{"formula": "VSe3", "sg": "P2_1/m", "xc": "DFT-HSE06", "calculated least direct gap [eV]": 0.93}
{"formula": "CuMgScTe3", "sg": "P2_1/m", "xc": "DFT-HSE06", "calculated least direct gap [eV]": 1.04, "calculated band gap with spin-orbit coupling [eV]": 0.79, "calculated least direct gap with spin-orbit coupling [eV]": 0.90}
{"formula": "tetragonal BIT", "xc": "DFT-HSE06", "calculated least direct gap [eV]": 3.66, "calculated band gap with spin-orbit coupling [eV]": 2.37, "calculated least direct gap with spin-orbit coupling [eV]": 3.17, "experiment": "Bi4Ti3O12 (orthorhombic layered perovskite (Aurivillius), Aea2): band gap 3.33 eV (powder, UV-vis diffuse reflectance spectroscopy)"}
{"formula": "SiO2 (silicon(IV) oxide)", "sg": "C2/m", "xc": "DFT-r2SCAN", "calculated least direct gap [eV]": 5.99, "experiment": "SiO2 (P42/mnm): optical gap 8.75 eV (single crystal, 290 K, optical absorption threshold)"}
{"formula": "NaCl-type argentous fluoride", "xc": "HSE06+D3", "calculated least direct gap [eV]": 3.05, "experiment": "smallest direct gap 4.63 eV (single crystal, direct transition at zone centre)"}
{"formula": "V2O3F", "sg": "C2", "xc": "r²SCAN+U", "calculated least direct gap [eV]": 0.68}
{"formula": "CdGa4As4S", "sg": "R3m", "xc": "DFT-HSE06", "calculated least direct gap [eV]": 1.24}
{"formula": "C11H10N4O", "sg": "Aea2", "xc": "DFT-HSE06", "calculated least direct gap [eV]": 4.17, "calculated band gap with spin-orbit coupling [eV]": 4.14}
{"formula": "ilmenite CdSnO3", "sg": "R-3", "xc": "DFT-HSE06", "calculated least direct gap [eV]": 2.87, "experiment": "band gap 3.07 eV (ilmenite)"}
{"formula": "Mg2P7Br", "sg": "P-31m", "xc": "DFT-HSE06", "calculated least direct gap [eV]": 3.13}
{"formula": "Ba(OH)I·4H2O", "sg": "P-1", "xc": "GW (G0W0@r²SCAN)", "calculated least direct gap [eV]": 6.38, "quasiparticle weight at valence top": 0.82, "quasiparticle weight at conduction bottom": 0.87, "calculated band gap with spin-orbit coupling [eV]": 6.21, "calculated least direct gap with spin-orbit coupling [eV]": 6.21}
{"formula": "C12H24B2F8GdNa5O21", "sg": "R32", "xc": "r²SCAN+rVV10", "calculated least direct gap [eV]": 5.16}
{"formula": "Ca2CuO3 (dicalcium cuprate)", "sg": "Immm", "xc": "r²SCAN+U", "calculated least direct gap [eV]": 1.99}
{"formula": "LiCdAlTe3", "sg": "Cm", "xc": "DFT-HSE06", "calculated least direct gap [eV]": 2.17, "calculated band gap with spin-orbit coupling [eV]": 1.98, "density [g/cm³]": 4.64, "energy above competing phases [meV/atom]": 20}
{"formula": "Sr5Si2N6", "sg": "C2/c", "xc": "DFT-HSE06", "calculated least direct gap [eV]": 2.64, "calculated band gap with spin-orbit coupling [eV]": 2.49}
{"formula": "Rb2ErTmSe4", "sg": "P2/m", "xc": "DFT-HSE06", "remark": "4f levels left out", "calculated least direct gap [eV]": 2.74}